Simulation summary

orthorhombic AgNiIn2Bi2 (F222) by PBEsol+DMFT → Sommerfeld parameter γ 8.340 mJ/(mol K²)
orthorhombic ordered Zr0.5Ti2.5GaO (Amm2) by PBEsol+DMFT → Sommerfeld parameter γ 9.650 mJ/(mol K²)
tetragonal FePd9Sn2 (P4/mmm) by r²SCAN → ΔE_hull 17 meV per atom, E_coh 4.38 eV atom⁻¹, density of states at the Fermi level 0.46 per eV per atom, bare electronic specific heat coefficient γ 13.1 mJ/(mol K²), density 11.18 g/cm³, E_form (SOC) -0.365 eV atom⁻¹
hexagonal LiTaO2 (P63/mmc), element: Li by r2SCAN, harmonic → upper-to-lower edge frequency ratio of the lowest phonon band gap (r2SCAN, 1 if no gap) 1, r2SCAN-calculated energy of zero-point motion 70.1 meV per atom, harmonic vibrational entropy at 298 K from r2SCAN 63.6 J/(mol K), centroid of the Li-projected phonon DOS calculated with r2SCAN 340 cm⁻¹, r²SCAN average force constant of lithium 50 N/m, RMS displacement of Li along one axis at 0 K (r2SCAN) 0.0868 angstrom
monoclinic Ca4PdPt (C2/c) by r²SCAN → ΔE_hull 72 meV per atom, E_coh 3.64 eV atom⁻¹, density of states at the Fermi level 0.43 per eV per atom, bare electronic specific heat coefficient γ 6.06 mJ/(mol K²), density 4.56 g/cm³, E_form (SOC) -0.599 eV atom⁻¹
hexagonal Cs6NbP4 (P63mc) by r2SCAN+rVV10 → ΔE_hull 0.0 meV per atom, E_coh 2.92 eV atom⁻¹, density of states at the Fermi level 0.66 per eV per atom, bare electronic specific heat coefficient γ 17.2 mJ/(mol K²), density 3.84 g/cm³
amorphous Si29S71 (at.%) by r2SCAN+rVV10 (remark: a learned potential made the glass) → vibrational entropy at 300 K 3.19 k_B per atom, E_ZPE 54.7 meV per atom
amorphous Si70Ti21Al9 oxide by r2SCAN+rVV10 (remark: a learned potential made the glass) → vibrational entropy at 300 K 1.80 k_B per atom, E_ZPE 97.6 meV per atom
monoclinic CaAuGaO4 (P21/c) by PET-MAD, harmonic, at constant volume, on a structure that the potential relaxed and DFT didn't → constant-volume heat capacity C_V at 298 K (MLIP, harmonic approximation) 135.8 J/(mol K)
monoclinic SrMo3O6(PO4)2 (P21/m) by r2SCAN+U → lattice vibrational entropy at 50 K 30 J/(mol K), lattice vibrational entropy at 100 K 102 J/(mol K), lattice vibrational entropy at 200 K 250 J/(mol K), lattice vibrational entropy at 298 K 372 J/(mol K), lattice vibrational entropy at 600 K 648 J/(mol K), lattice vibrational entropy at 1000 K 884 J/(mol K)
monoclinic W2O3I4 (P2/m) by r2SCAN+U+rVV10 → ΔE_hull 57 meV per atom, density of states at the Fermi level 0.08 per eV per atom, bare electronic specific heat coefficient γ 1.71 mJ/(mol K²), density 6.44 g/cm³, total DOS at the Fermi energy calculated with SOC 0.10 per eV per atom
cubic NaPd6InO8 (Pm-3) by r²SCAN → ΔE_hull 17 meV per atom, E_coh 4.08 eV atom⁻¹, density of states at the Fermi level 0.15 per eV per atom, bare electronic specific heat coefficient γ 5.8 mJ/(mol K²), density 7.94 g/cm³
LaAgSb2 (P4/nmm) by Eliashberg theory (on r2SCAN's linear response, with PBEsol's spin-orbit correction) → linear specific heat coefficient γ_el (r2SCAN, incl. any SOC correction) 2.35 mJ/(mol K²), anisotropic Eliashberg Tc with the r2SCAN functional (incl. SOC correction, if any) 1.6 K, λ_ep (r2SCAN, with any SOC correction) 0.36, r2SCAN-based isotropic Migdal–Eliashberg critical temperature corrected for spin-orbit interaction where applicable 0.0 K, λ⟨ω²⟩ 44 meV², Allen-Dynes logarithmic average frequency ω_ln (r2SCAN, any SOC correction included) 9.5 meV; vs expt.: Sommerfeld coefficient 1.948 mJ/(mol K²) (within the charge-density-wave state, above 1 K, by relaxation calorimetry, on a single crystal)
orthorhombic BaNi5Si3 (Cmcm) by r²SCAN → ΔE_hull 2 meV per atom, E_coh 4.90 eV atom⁻¹, density of states at the Fermi level 0.46 per eV per atom, bare electronic specific heat coefficient γ 9.81 mJ/(mol K²), density 6.52 g/cm³
cubic Ta3Ni (Pm-3n), keeping the Ta3Ru lattice by PBEsol+DMFT → Sommerfeld parameter γ 8.384 mJ/(mol K²)
amorphous Si71P15Al14 oxide by r2SCAN+rVV10 (remark: a learned potential made the glass; the cells have voids) → vibrational entropy at 300 K 1.71 k_B per atom, E_ZPE 104 meV per atom
orthorhombic ordered Ba0.25Sr0.75O (Cmmm) by r²SCAN → lattice vibrational entropy at 50 K 5.0 J/(mol K), lattice vibrational entropy at 100 K 18.2 J/(mol K), lattice vibrational entropy at 200 K 42.2 J/(mol K), lattice vibrational entropy at 298 K 59.6 J/(mol K), lattice vibrational entropy at 600 K 92.6 J/(mol K), lattice vibrational entropy at 1000 K 117.8 J/(mol K)
tetragonal ordered TiCo2In0.5Al0.5 (P4/mmm) by PBEsol+DMFT → Sommerfeld parameter γ 17.508 mJ/(mol K²)
B11 TiAg (P4/nmm) by PBEsol+DMFT → Sommerfeld parameter γ 1.920 mJ/(mol K²)
amorphous Si46Te31S23 (at.%) by r2SCAN+rVV10 (remark: a learned potential made the glass) → vibrational entropy at 300 K 3.79 k_B per atom, E_ZPE 44.3 meV per atom
Ac2Ag2In (Cmmm) by r²SCAN → ΔE_hull 15 meV per atom, E_coh 3.46 eV atom⁻¹, density of states at the Fermi level 0.59 per eV per atom, bare electronic specific heat coefficient γ 7.00 mJ/(mol K²), density 8.79 g/cm³, E_form (SOC) -0.424 eV atom⁻¹
tetragonal TiMnCu4Zn2 (P4/mmm) by r²SCAN → ΔE_hull 38 meV per atom, E_coh 3.41 eV atom⁻¹, density of states at the Fermi level 0.49 per eV per atom, bare electronic specific heat coefficient γ 9.28 mJ/(mol K²), density 7.81 g/cm³
triclinic Sr8CeZr7O24 (P-1) by r2SCAN, harmonic → upper-to-lower edge frequency ratio of the lowest phonon band gap (r2SCAN, 1 if no gap) 1.31, r2SCAN-calculated energy of zero-point motion 54.5 meV per atom, harmonic vibrational entropy at 298 K from r2SCAN 940 J/(mol K)
hexagonal SrPdNi4 (P-6m2) by PBEsol+DMFT → Sommerfeld parameter γ 100.50 mJ/(mol K²)
monoclinic MnB2O4 (C2/c) by r2SCAN+U → molar heat capacity at constant volume at 50 K 9.1 J/(mol K), molar heat capacity at constant volume at 100 K 29.4 J/(mol K), molar heat capacity at constant volume at 200 K 66.5 J/(mol K), molar heat capacity at constant volume at 298 K 96.6 J/(mol K), molar heat capacity at constant volume at 600 K 143.5 J/(mol K), molar heat capacity at constant volume at 1000 K 161.7 J/(mol K)
B2 ZrZn by r²SCAN → ΔE_hull 0.0 meV per atom, E_coh 3.90 eV atom⁻¹, density of states at the Fermi level 0.16 per eV per atom, bare electronic specific heat coefficient γ 0.74 mJ/(mol K²), density 7.09 g/cm³
cubic CuFeCr4Se8 (F-43m) by r²SCAN → lattice vibrational entropy at 50 K 39 J/(mol K), lattice vibrational entropy at 100 K 141 J/(mol K), lattice vibrational entropy at 200 K 323 J/(mol K), lattice vibrational entropy at 298 K 449 J/(mol K), lattice vibrational entropy at 600 K 685 J/(mol K), lattice vibrational entropy at 1000 K 861 J/(mol K)
orthorhombic Be2PoTe (Pna21) by r2SCAN, harmonic → upper-to-lower edge frequency ratio of the lowest phonon band gap (r2SCAN, 1 if no gap) 2.7, r2SCAN-calculated energy of zero-point motion 48.9 meV per atom, harmonic vibrational entropy at 298 K from r2SCAN 114.8 J/(mol K)
tetragonal MgNiN (P4/mmm) by PBEsol+DMFT → Sommerfeld parameter γ 8.760 mJ/(mol K²)
cubic Ta3Rh (Pm-3n) by r²SCAN → ΔE_hull 0.0 meV per atom, E_coh 7.69 eV atom⁻¹, density of states at the Fermi level 0.37 per eV per atom, bare electronic specific heat coefficient γ 3.48 mJ/(mol K²), density 15.81 g/cm³, E_form (SOC) -0.366 eV atom⁻¹
orthorhombic LaGaO3 (Pnma) by r²SCAN → molar heat capacity at constant volume at 50 K 16.0 J/(mol K), molar heat capacity at constant volume at 100 K 44.5 J/(mol K), molar heat capacity at constant volume at 200 K 82.5 J/(mol K), molar heat capacity at constant volume at 298 K 101.0 J/(mol K), molar heat capacity at constant volume at 600 K 117.5 J/(mol K), molar heat capacity at constant volume at 1000 K 122.0 J/(mol K)
tetragonal LaNiO3 (P4/mbm) by r2SCAN+U → ΔE_hull 15 meV per atom, density of states at the Fermi level 0.12 per eV per atom, bare electronic specific heat coefficient γ 1.40 mJ/(mol K²), density 7.20 g/cm³; vs expt.: LaNiO3 (R-3c): Sommerfeld coefficient 11.7 mJ/(mol K²) (on a single crystal); LaNiO3 (rhombohedral, R-3c): density 7.219 g/cm³